Ba$_{3}$Nb$_{2}$TiO$_{9}$ (barium niobium titanium oxide) in P$\bar{3}$m1 by PBEsol+DMFT => electronic heat capacity coefficient γ 14.74 mJ/(mol K²)
Y$_{2}$PtSi$_{3}$ (yttrium platinum silicide) in P6/mmm by DFT-r2SCAN => isochoric heat capacity (50 K) 36.6 J/(mol K), isochoric heat capacity (100 K) 81.0 J/(mol K), isochoric heat capacity (200 K) 119.4 J/(mol K), isochoric heat capacity (298 K) 133.8 J/(mol K), isochoric heat capacity (600 K) 145.2 J/(mol K), isochoric heat capacity (1000 K) 148.2 J/(mol K)
W$_{3}$Al intermetallic in Pm$\bar{3}$n by DFT-r2SCAN => lowest optical phonon at the zone centre (negative if imaginary) 128.6 cm⁻¹, mean linear thermal expansion coefficient at 300 K 5.321 10⁻⁶/K, mean Grüneisen parameter at 300 K 1.731, heat capacity at constant pressure at 300 K 93.00 J/(mol K), entropy at 298.15 K 118.72 J/(mol K)
Cu$_{5}$InGe (copper indium germanide) in P4/mmm by DFT-r2SCAN => energy above hull 92 meV/atom, cohesive energy 3.60 eV/atom, states at Fermi level 0.31 per eV per atom, unenhanced Sommerfeld coefficient 5.04 mJ/(mol K²), density 8.41 g/cm³
powellite (CaMoO$_{4}$) by PET-OMAD-S (machine-learned potential) => lowest optical phonon at the zone centre (negative if imaginary) 104.3 cm⁻¹, mean linear thermal expansion coefficient at 300 K 14.44 10⁻⁶/K, mean Grüneisen parameter at 300 K 1.413, heat capacity at constant pressure at 300 K 116.28 J/(mol K), entropy at 298.15 K 124.92 J/(mol K); vs measured: linear thermal expansion coefficient = 15.9 10⁻⁶/K (scheelite, polycrystal, 298 to 1123 K, dilatometry), Grüneisen parameter = 0.884 (293 K, Hill average from single-crystal elastic constants), heat capacity = 114.3 J/(mol K) (298.15 K, low-temperature calorimetry), standard entropy = 29.3 cal/(mol K) (298 K)
RbHgF$_{5}$ (rubidium mercury fluoride) in C2/m by DFT-r2SCAN => vibrational entropy (50 K) 44.1 J/(mol K), vibrational entropy (100 K) 100.1 J/(mol K), vibrational entropy (200 K) 184.8 J/(mol K), vibrational entropy (298 K) 243.6 J/(mol K), vibrational entropy (600 K) 357.7 J/(mol K), vibrational entropy (1000 K) 445.2 J/(mol K)
amorphous germanium-silicon-selenium (5 at.% Ge, 14 at.% Si and 81 at.% Se) by r2SCAN+rVV10 (remark: a learned potential made the glass) => vibrational entropy at 300 K 4.80 k_B per atom, zero-point energy 31.6 meV/atom
TiZrTa2N4 in Pmm2 by PBEsol+DMFT => electronic heat capacity coefficient γ 6.448 mJ/(mol K²)